Simulation summary

Q: What does PBEsol give for CsCl-type SiRu (No. 221)?
A: The volume is 12.3 Å³/atom.

Q: What does r²SCAN+rVV10 give for Cl2 In1 O2 Tl1 (No. 25)?
A: The volume is 20.1 Å³/atom.

Task: estimate the r²SCAN+rVV10 result for I6 Ra1 Sr2 (No. 162).
Answer: volume 49.9 Å³/atom

Q: What does r2SCAN give for B4 Lu1 W5 (No. 59) (spin-restricted)?
A: The volume is 12.0 Å³/atom.

Task: estimate the LDA result for Bi1 Hg1 K1 (No. 187).
Answer: volume 35.0 Å³/atom

In experiments on K (Im-3m) at ambient pressure, the volume is 71.77 Å³/atom (66 K, diffraction).
Task: estimate the PET-OMAD-S (machine-learned potential) result for K (No. 229) (external pressure of 4 GPa).
Answer: volume 43.4 Å³/atom

When Li3 Sb1 (Fm-3m) at ambient pressure is measured, the volume is 17.75 Å³/atom (diffraction).
Q: What does r2SCAN give for Li3 Sb1 (No. 225) (external pressure of 4.5 GPa)?
A: The volume is 15.6 Å³/atom.

Task: estimate the PBEsol result for LiBiSn2O6 (R3).
Answer: volume 12.6 Å³/atom

Q: What does r2SCAN give for Mo1 Ni1 Zn1 (No. 216)?
A: The volume is 14.5 Å³/atom.

In experiments on Cd (P63/mmc), the volume is 21.59 Å³/atom (diffraction).
Q: What does r²SCAN+D3(BJ) give for hcp Cd (No. 194)?
A: The volume is 20.9 Å³/atom.

Q: What does r²SCAN+rVV10 give for Cs2 Rb1 Te2 (No. 166)?
A: The volume is 48.2 Å³/atom.

Experimentally, TiH2 (Fm-3m) has a volume of 7.25 Å³/atom (diffraction).
Task: estimate the PBE result for δ-TiH2.
Answer: volume 7.2 Å³/atom

When HfO2 (P21/c) is measured, the volume is 11.53 Å³/atom (diffraction).
Q: What does PBE give for rutile HfO2 (No. 136)?
A: The volume is 12.7 Å³/atom.

As measured, Al4C3 (R-3m) has a volume of 11.42 Å³/atom (diffraction).
Q: What does MACE-MPA-0 (machine-learned potential) give for rhombohedral Al4C3?
A: The volume is 11.6 Å³/atom.

Task: estimate the r²SCAN+U result for Al2 Be1 O6 V1 (No. 19).
Answer: volume 8.7 Å³/atom

Experiment gives Ca1 O3 Ti1 (Pnma) a volume of 11.18 Å³/atom (298 K, diffraction).
Task: estimate the r2SCAN result for Ca1 O3 Ti1 (No. 148).
Answer: volume 12.1 Å³/atom

When F6 Mg1 Pd1 (R-3) is measured, the volume is 12.06 Å³/atom (diffraction).
Q: What does PBEsol give for F6 Mg1 Pd1 (No. 148)?
A: The volume is 12.2 Å³/atom.

Experimentally, Au3 In1 (Pmmn) has a volume of 17.98 Å³/atom (diffraction).
Q: What does r2SCAN give for Au3 In1 (No. 194)?
A: The volume is 18.5 Å³/atom.

Q: What does r²SCAN+rVV10 give for Mg1 Ni2 Sb2 Ti1 (No. 122)?
A: The volume is 17.4 Å³/atom.

Q: What does r2SCAN give for NaBC4N4 (Fd-3m)?
A: The volume is 20.5 Å³/atom.

Task: estimate the r²SCAN+rVV10 result for P4 Pd1 Ru1 (No. 4).
Answer: volume 15.4 Å³/atom

Q: What does r2SCAN give for delta′-LiAl3 (No. 221)?
A: The volume is 16.0 Å³/atom.

Task: estimate the r2SCAN result for C1 Lu1 Mn2 Si2 (No. 123).
Answer: volume 13.3 Å³/atom

Task: estimate the PBE result for Cs1 Ge1 S4 Sm1 (No. 4).
Answer: volume 29.5 Å³/atom

Task: estimate the r2SCAN result for Mn5 Ni1 Pd1 Rh1 (No. 71).
Answer: volume 14.1 Å³/atom

Task: estimate the r²SCAN+rVV10 result for Li3Pt2Bi2 (P-4m2).
Answer: volume 18.6 Å³/atom

Q: What does LDA give for GaAl2As2Sb (I-4m2)?
A: The volume is 24.3 Å³/atom.

Task: estimate the PBEsol result for defect chalcopyrite ZnGa2Te4.
Answer: volume 29.6 Å³/atom

Q: What does r²SCAN+rVV10 give for F33 Li25 Na8 (No. 139)?
A: The volume is 9.1 Å³/atom.

Q: What does r2SCAN give for D022 NbAl3 (I4/mmm)?
A: The volume is 15.8 Å³/atom.

Task: estimate the optB86b-vdW result for F6 Hf1 Hg3 Te2 (No. 164).
Answer: volume 22.3 Å³/atom

Q: What does r²SCAN+U give for Cl6 Ni1 Zr1 (No. 148)?
A: The volume is 23.2 Å³/atom.